Computed values

icosahedral boron arsenide (B6As) was studied in DFT (PBEsol), where its volume equals 9 Å³ per atom.
In experiments on HfTaC2 (alloy, Fm-3m), the Young's modulus is 523.8 GPa. HfTaC2 (P4/nmm) was studied in PET-OMAD-S (machine-learned potential), where its shear modulus (Hill average) equals 169.0 GPa, its Young's modulus (Hill average) equals 418.7 GPa, its elastic constant C11 equals 483.0 GPa, its elastic constant C12 equals 221.8 GPa, its elastic constant C13 equals 94.94 GPa and its elastic constant C33 equals 613.4 GPa.
RbSc(SeO3)2 (P63mc) was studied in DFT (r2SCAN), where its density equals 3.81 g/cm³, its energy above competing phases equals -55 meV/atom and its cohesive energy equals 4.58 eV/atom.
As measured, PdSi (Pnma) has a formation enthalpy of -57.8 kJ/mol. Within DFT (r2SCAN), MnP-type palladium monosilicide is found to have a formation energy of -0.5 eV per atom.